Crystal & Space group & System & experiment & Theory & Remark & Result \\
\hline
In2Au4AsBi & I4/mmm, No. 139 & - & - & HSE06 & doubtful: it relaxed to a cell whose proportions differ from the given one's by over 8% & theoretical Eg 0.00 eV \\
Sr2PtHfO6 & P21/c, No. 14 & - & - & r2SCAN & - & ΔE_hull 0.0 meV per atom; cohesive energy per atom 5.97 eV/atom; volumetric mass density 8.27 g/cm^3; SOC-corrected formation energy -2.715 eV/atom \\
rhombohedral Sb & R-3m & -1% biaxial strain in the (11-20) plane & unstrained Sb (R-3m): volume 30.14 Å³/atom (diffraction) & HSE12 & - & volume 30.8 Å³ per atom \\
BaPtAgIn & R3m, No. 160 & - & - & r2SCAN & - & color coordinate L* 76; CIELAB red-green coordinate a* 4; b* value 13; C* (CIELAB color) 13 \\
Cs2SiP2 & Ibam, No. 72 & - & - & r²SCAN+rVV10 shifted to the HSE06 gap & - & real part of the refractive index for E ∥ a at 589 nm 2.43; b-axis refractive index at 589 nm 2.46; c-axis refractive index at 589 nm 2.82 \\
PdCrTiO6 & P42nm, No. 102 & - & - & r2SCAN & - & C11 270 GPa; C12 204 GPa; C13 179 GPa; C33 434 GPa; C44 84.9 GPa; C66 224 GPa \\
TbAs & Fm-3m & - & - & r2SCAN & - & average Bader charge of Tb 1.72 e; average Bader charge of As -1.72 e \\
Ba2MnGaS5 & Cmc21, No. 36 & - & - & r²SCAN+rVV10 & - & electron band mass 1.90 mₑ \\
chalcopyrite AgGaS2 & - & S monovacancy & - & r²SCAN with HSE06 band edges & - & zero-phonon line (ZPL) for hole capture at q = -1 1.79 eV; relaxation energy for hole capture in charge state -1 0.30 eV; mean phonon energy Eph for capture of a hole by the -1 charge state 28 meV; Huang–Rhys factor (lower bound) for hole capture in the -1 charge state 10.5; classical barrier for nonradiative hole capture in charge state -1 1.87 eV; PL peak position for radiative hole capture by the -1 charge state 1.49 eV \\
Sc4OsCl4(001) & C2/c, No. 15 & 12.1 Å film & - & PBEsol & - & surface formation energy 1.27 J m-2 \\
CuHg2GaTe3S & Cm, No. 8 & +3.6% biaxial strain in the (001) plane & - & LDA & - & strain-induced change in total energy 11.57 meV per atom; average of the two in-plane principal stresses (tension taken as positive) 1.800 GPa \\
HgIn4As4Se & R3m, No. 160 & Se monovacancy, in the growth that favours it most & - & r²SCAN+rVV10 with HSE06 band edges & further charges may be stable & defect formation energy with EF halfway between the VBM and CBM 1.18 eV \\
GaN(10−10)–Au(001) interface & - & - & - & r²SCAN+rVV10 & this method failed its lab check & work of separation W_sep 1.63 J m-2; work of adhesion (limited to the metal's work of cohesion) 1.63 J m-2; contact angle 80 ° \\
BeZn3Se4 & I-42m, No. 121 & B replacing Be, 1 in 4 & - & SCAN & - & theoretical maximum gap around the Fermi energy 2.072 eV; theoretical energy gap between occupied and unoccupied states 0.000 eV \\
Ba2InAlTe5 & Cmc21 & - & - & r²SCAN+rVV10 & - & ΔE_hull 40 meV per atom; cohesive energy per atom 3.81 eV/atom; volumetric mass density 5.53 g/cm^3; SOC-corrected formation energy -1.209 eV/atom \\
SrCd2Br6·8H2O & P21212, No. 18 & - & - & r²SCAN+rVV10 & - & C44 12.8 GPa; C55 11.3 GPa; C66 12.3 GPa \\
Zr6Bi2Te & Amm2, No. 38 & - & - & r2SCAN & - & width of the photon-energy range with hyperbolic dispersion 0.00 eV; mean imaginary part of the interband dielectric function from 800 to 2500 nm 36 \\
Co2HfIn & P4/mmm, No. 123 & - & - & r2SCAN & - & maximum sphere-projected spin moment 1.36 Bohr magnetons \\
MnCo3Ni4Ge4 & Pnnm, No. 58 & - & - & r2SCAN & - & shear modulus μ 48 GPa; Young's modulus 130 GPa \\
MgPtSe2 & Immm & - & - & r²SCAN+rVV10 & - & average Bader charge of Mg 1.66 e; average Bader charge of Pt -0.55 e; average Bader charge of Se -0.56 e \\
V3W3Ge2 & R32, No. 155 & - & - & r2SCAN & - & ε2 at 3 eV excluding the intraband (Drude) term 24; ε2 at 5 eV excluding the intraband (Drude) term 11 \\
Hf7P4 & C2/m, No. 12 & - & - & r2SCAN & - & atomization energy per atom with SOC 6.23 eV/atom \\
VBO4 & I-4, No. 82 & - & - & r2SCAN & - & dominant Raman mode frequency 1068 cm-1; Raman peak area percent (strongest line) 51; Raman scattering efficiency of the most intense mode 590 ×10⁻⁹ per cm per sr; spectrally integrated Raman efficiency (all bands) 1200 ×10⁻⁹ per cm per sr; orientationally averaged clamped-ion permittivity 3.43 \\
Zn2BeCl6 & C2/c & - & - & r²SCAN+rVV10 & - & 3d-projected electron count per Zn site in the occupied bands 10; VBM-referenced center of mass of the occupied Zn 3d partial DOS -4.94 eV; 3p-projected electron count per Cl site in the occupied bands 5.5; VBM-referenced center of mass of the occupied Cl 3p partial DOS -1.60 eV \\
Heusler Co2FeSn & Fm-3m, No. 225 & - & - & PBEsol & - & electronic DOS in a window of about ±0.2 eV centered on the Fermi energy 1.311 states/eV per atom; mean Fermi velocity ⟨vF⟩ 1.907 10⁵ m/s; electron spin polarization in an energy window around EF -72.81 %; largest single-site spin moment (m_max) 2.914 Bohr magnetons \\
W2SiGe & P2/m, No. 10 & - & - & HSE06 & - & E_f 0.42 eV/atom \\
CuGeF6 & P-1 & at 300 K & - & r2SCAN & - & phonon frequency at 50% of cumulative κ_lat (grain size 100 nm) 76 cm-1; phonon frequency at 90% of cumulative κ_lat (grain size 100 nm) 317 cm-1 \\
YAl2CNO & R-3m, No. 166 & - & - & r2SCAN & without LO-TO splitting & highest optical phonon frequency at Γ 785 cm-1 \\
Cd6Ag2Ga & P-3m1 & - & - & PBEsol & - & E_f 0.04 eV/atom \\
Sc2MgS4 & R3m, No. 160 & - & - & PBEsol & - & softest optical mode frequency at q = 0 (negative if unstable) 59.96 cm-1; average high-frequency dielectric constant 6.495; long-wavelength index of refraction (isotropic average) 2.549 \\
Ag2HgCl2Br2 & C2 & +1.12% shear strain between [001] and [010] & - & PBEsol+D3 & - & theoretical Eg 1.11 eV \\
Y2ZrO5 & Pnma, No. 62 & - & - & r²SCAN shifted to the HSE06 gap & - & real part of the refractive index for E ∥ a at 589 nm 2.12; b-axis refractive index at 589 nm 2.15; c-axis refractive index at 589 nm 2.10 \\